Simulation summary

According to PBE0-1/3, SrCO3 (R3m) (+1.5% uniaxial strain along [0001], other dimensions held) has a calculated min. direct gap of 7.983 eV, a strain energy per atom of 0.164 meV/atom and a uniaxial stress σ (positive in tension) of 0.809 GPa.
According to HSE06 + SOC, the junction between GaAs0.125P0.5625Sb0.3125 and Ge, coherently strained to (110)-oriented Ge has a valence band lineup (GaAs0.125P0.5625Sb0.3125 measured from Ge) of -0.390 eV, a calculated Eg(GaAs0.125P0.5625Sb0.3125) of 1.432 eV and a calculated Eg(Ge) of 0.716 eV.
At the r2SCAN+U and HSE06 level, FeInO6Zn3 (#160) shows a C11 of 243 GPa, a C12 of 146 GPa, a C13 of 112 GPa, a C33 of 255 GPa, a C44 of 47.7 GPa and a C14 of -4.7 GPa.
At the r²SCAN level, cristobalite-like BO4P shows an average volume per atom of 10.5 Å³ per atom. In the lab, it shows a volume of 10.38 Å³/atom (diffraction).
At the PBEsol + SOC level, In3SbTe2 (Immm) shows an unscreened plasma frequency of 5.9 eV, a r.m.s. band velocity at the Fermi level of 1.12 ×10⁶ m/s, a density of states at the Fermi level for both spins of 0.30 per eV per atom, a λe-ph of 0.41, a transport electron-phonon coupling constant of 0.45 and a median phonon energy weighted by α_tr²F(ω)/ω of 11 meV.
At the HSE06 level, BaSr2PbS4 (Imma) shows a calculated bandgap of 3.22 eV.
According to r²SCAN, K4O3Zn (#2) has an average volume per atom of 19.1 Å³ per atom.
According to r2SCAN shifted to the HSE06 gap, CuOSSc (#166) has a calculated E_onset − Eg of 0.53 eV, a direct-transition absorption onset at α = 10 × 10⁴ cm⁻¹ of 2.99 eV, an absorption coefficient at 589 nm from direct transitions of 0.00 per μm and a theoretical maximum power conversion efficiency of a 0.5 μm thick solar cell from direct absorption of 6.0 %.
At the r²SCAN level, magnesium on the titanium site neighboring aluminum on the titanium site in rutile (O2Ti) (remark: sensitive to the host's soft mode; the host may rearrange around Al_Ti–Mg_Ti(+1)) shows a charge-state transition level (1+/0) referenced to the VBM of -0.36 eV.
At the HSE06 level, Ir2RhV (#123) ((110)-plane biaxial strain: -1%) shows a calculated bandgap of 0.00 eV.
At the r2SCAN+rVV10 level, Au3Bi2Sn (#63) shows a PDOS(EF) of gold 5d orbitals per eV per atom of Au of 0.097, a PDOS(EF) of tin 5s orbitals per eV per atom of Sn of 0.071, a PDOS(EF) of tin 5p orbitals per eV per atom of Sn of 0.54, a PDOS(EF) of bismuth 6s orbitals per eV per atom of Bi of 0.025 and a PDOS(EF) of bismuth 6p orbitals per eV per atom of Bi of 0.54.
At the r2SCAN+rVV10 level, Cl6Hg3Te2U (#14) shows a μ_U of 1.88 μ_B.